Simulation summary

optB88-vdW run on fcc Ir (Fm-3m), -1.5% biaxial strain in the (001) plane finished: volume = 14 Å³ per atom [experiment: unstrained Ir (Fm-3m): volume 14.15 Å³/atom (diffraction)]
DFT-HSE06 run on Ca1 N1 O4 Y1 (Cmm2) finished: net magnetic moment = 0.0 μB per atom
GW (G0W0 from PBE) run on rock-salt MgS (Fm-3m), [001] axis strained uniaxially by +3% finished: calculated band gap = 4.0 eV
DFT-r2SCAN run on Mo1 N1 O3 W1 (Pc) finished: net magnetic moment = 0.0 μB per atom
DFT-HSE06 run on cubic BP finished: calculated band gap = 2.0 eV [experiment: band gap 2.1 eV (indirect)]
DFT-r2SCAN run on Cl4 Gd1 Rb1 (P-1) finished: density = 3.59 g/cm³, energy above competing phases = 16 meV/atom, cohesive energy = 4.19 eV/atom
DFT-r2SCAN run on KAgF2 (I41/amd), neutral K vacancy finished: energy of a vacancy of the least electronegative element = 4.44 eV, change of the net moment by a vacancy = 0.98 μB
DFT-PBEsol run on Li2Mo3Ir15 (C2/m) finished: net magnetic moment = 0.0 μB per atom